InSb (zinc blende, F-43m, Z = 4, principal phase of zone-levelled In-Sb-Te ingot, X-ray diffraction) was studied experimentally, and its unit cell volume equals 271 Å³.
TiPO4 (Cmcm, Z = 4, X-ray diffraction) was studied experimentally, and its unit cell volume equals 266 Å³.
Pt2Si (β, Fe2P type, P-62m, Z = 3) was studied experimentally, and its unit cell volume equals 134 Å³.
As measured, ZnSnP2 (chalcopyrite, I-42d, Z = 4, 298 K) is found to have a unit cell volume of 361 Å³.
As measured, NaCl (Fm-3m, 8 atoms per cell, 293 K, diffraction) is found to have a unit cell volume of 176 Å³.
As measured, Co3O4 (cubic spinel, Fd-3m, Z = 8, powder XRD) is found to have a unit cell volume of 527 Å³.
As measured, Nb3Pt (Pm-3n, Z = 2, diffraction) is found to have a unit cell volume of 137 Å³.
NdMgGa (P-62m, 9 atoms per cell, diffraction) was studied experimentally, and its unit cell volume equals 216 Å³.